DFT results

We ran HSE06+D3 on TiSnS2Se2 in P-3m1, No. 164 and found that its calculated band gap E_g is 0.8 eV.
We ran r2SCAN+U on kagome-staircase nickel orthovanadate and found that its percent change in lattice parameter a per 1% change in volume is 0.37, its percent change in lattice parameter b per 1% change in volume is 0.30 and its percent change in lattice parameter c per 1% change in volume is 0.33.
We ran HSE06 on InGaS3 in Cc, No. 9 and found that its calculated band gap E_g is 2.4 eV. In the lab, InGaS3 (P61) shows a band gap of 2.73 eV (imaging spectroscopic ellipsometry).
We ran r²SCAN on lithium niobate-type magnesium titanate (300 K) and found that its 50% quantile of the κ_L-weighted phonon frequency distribution is 114 cm-1 and its 90% quantile of the κ_L-weighted phonon frequency distribution is 273 cm-1.
We ran r2SCAN+U on MgV6O14(OH)2·2H2O in P1 and found that its magnetic moment per atom is 0.0 μB per atom.
We ran r2SCAN+U on BiCrTeO6 in P-31c (at 600 K) and found that its κ_L,a is 3.6 W/m-K, its lattice thermal conductivity along [010] is 3.6 W/m-K and its phonon thermal conductivity parallel to c is 2.7 W/m-K.
When LiTl2CeBr6 in P21/c, No. 14 is calculated with r2SCAN+U, the E_hull is 32 meV per atom and the volumetric mass density is 5.23 g/cm3.
We ran r2SCAN+rVV10 on GeTeSe in Pmm2, No. 25 and found that its absorption cross section per unit volume of a small sphere in water from 400 to 700 nm is 9.4 μm²/μm³ and its absorption cross section per unit volume of a small sphere in water from 700 to 1350 nm is 7.6 μm²/μm³.
When TaNbS4 in P-6m2 is calculated with r2SCAN+rVV10, the density of states at the Fermi level is 0.42 per eV per atom.
When HfGaAl in Imma, No. 74 is calculated with r²SCAN, the mean Bader atomic volume of hafnium is 17.2 Å3, the mean Bader atomic volume of gallium is 20.2 Å3 and the mean Bader atomic volume of aluminum is 12.7 Å3.
When La2Pd2Au in P4/mbm is calculated with r²SCAN, the number of electrons in occupied 5d states per La atom is 2.1, the normalized first moment of the occupied La 5d projected density of states about E_F is -2.48 eV, the number of electrons in occupied 4f states per La atom is 0.2, the normalized first moment of the occupied La 4f projected density of states about E_F is -2.48 eV, the number of electrons in occupied 4d states per Pd atom is 9.2 and the normalized first moment of the occupied Pd 4d projected density of states about E_F is -3.38 eV.
We ran r2SCAN+U+SOC on valence-band holes in Ca4NiO6 in R-3c, No. 167 (remark: The holes are so heavy that they may hop rather than move in bands, which the calculation assumes) and found that its Seebeck coefficient at 600 K and a carrier concentration of 1e+18 cm⁻³ is 853 uV/K, its Seebeck coefficient at 600 K and a carrier concentration of 1e+19 cm⁻³ is 654 uV/K, its Seebeck coefficient at 600 K and a carrier concentration of 1e+20 cm⁻³ is 456 uV/K and its Seebeck coefficient at 600 K and a carrier concentration of 1e+21 cm⁻³ is 259 uV/K.